Simulation summary

When CoAl(110) on top of NbN(001) is calculated with r2SCAN+rVV10, the work of separation (WoS) is 2.55 J/m^2, the W_adh (upper limit 2 × metal surface energy) is 2.55 J/m^2, the θc is 93 ° and the interfacial spacing d is 2.11 angstrom.

We ran DFT-r2SCAN on Y5Co2 (space group No. 15) and found that its main component Vzz of the EFG tensor at Co is 4.16 ×10²¹ V/m², its asymmetry parameter of the electric field gradient at Co is 0.99, its Co quadrupolar coupling constant CQ (absolute value) is 42.3 MHz and its maximum cobalt nuclear quadrupole resonance (NQR) frequency is 8.09 MHz.

When α-trilithium nitride (+2% (0001) biaxial strain) is calculated with r2SCAN+D4, the low-frequency dielectric constant is 10.5. Experimentally, unstrained Li3N (P6/mmm) has a static permittivity of 6 (along c, infrared reflectivity).

When holes in Cu2MgSnSe4 (space group I-4) is calculated with r2SCAN+SOC (remark: The undoped crystal's own electrons and holes change the coefficient by 10 μV/K or more up to 10¹⁸ per cm³ at 300 K, up to 10¹⁹ at 600 K and up to 10²⁰ at 900 K, and the second set's often at heavier doping and lower temperature too. Those values, of which some even have their sign reversed, hang on the gap, and on giving electrons and holes the same relaxation time. r2SCAN usually makes a gap too narrow. HSE06 gives these bands a gap of 0.93 eV), the 300 K Seebeck coefficient when doped to 1e+18 carriers per cubic centimeter is 529 uV/K, the 300 K Seebeck coefficient when doped to 1e+19 carriers per cubic centimeter is 359 uV/K, the 300 K Seebeck coefficient when doped to 1e+20 carriers per cubic centimeter is 190 uV/K and the 300 K Seebeck coefficient when doped to 1e+21 carriers per cubic centimeter is 79 uV/K.

When In2TeS4(110) (space group No. 87) (terminated by a half layer of Te, with S beneath, from the bulk band edges) is calculated with r2SCAN+rVV10, the valence band maximum below the vacuum level is 5.71 eV.

We ran DFT-HSE06 on CuAlTe2 (space group I-42d) and found that its net magnetic moment μ is 0.00 μB/atom.

When positive charge carriers (holes) in β-magnesium silver antimonide is calculated with r2SCAN+SOC (remark: The undoped crystal's own electrons and holes change the coefficient by 10 μV/K or more up to 10²¹ per cm³ at 300 K, up to 10²¹ at 600 K and up to 10²¹ at 900 K, and the second set's often at heavier doping and lower temperature too. Those values hang on the overlap, and on giving electrons and holes the same relaxation time. r2SCAN can close a real gap. HSE06 gives these bands no gap), the 600 K Seebeck coefficient when doped to 1e+18 carriers per cubic centimeter is 13 uV/K, the 600 K Seebeck coefficient when doped to 1e+19 carriers per cubic centimeter is 13 uV/K, the 600 K Seebeck coefficient when doped to 1e+20 carriers per cubic centimeter is 14 uV/K and the 600 K Seebeck coefficient when doped to 1e+21 carriers per cubic centimeter is 21 uV/K.

We ran DFT-r2SCAN on KClF6 (space group R-3) and found that its density-of-states mass of conduction electrons is 22 m_0, its conduction band effective density of states Nc at 300 K is 2.7e+21 cm⁻³, its splitting between the lowest and second-lowest conduction bands is 0.00 eV, its hole effective mass is 6.5 m_0, its density of states effective mass of holes is 9.0 m_0 and its VB effective density of states at 300 K is 6.8e+20 cm⁻³.

We ran DFT-r2SCAN on Sc3Pd3In2Sn (space group No. 38) and found that its (ρλ)_max (worst transport axis) is 53.0 ×10⁻¹⁶ Ω m².

We ran r2SCAN+DMFT at 600 K with a fixed double counting on L10 iron palladium (double counting: fixed, kelvin: 600) and found that its percentage of magnetic-ion-derived states at the poorer edge of the DMFT gap Eg, reported as 0 if Eg is zero or set by a wide band is 0.00 %.

When CaGa2O4 (space group Pna21) is calculated with DFT-r2SCAN, the theoretical bandgap is 3.77 eV.

When AgCuIn2S4 (space group No. 82) is calculated with HSE06+SOC, the σ/τ at zero doping and T = 900 K is 0.0030 ×10¹⁸ per Ω m s.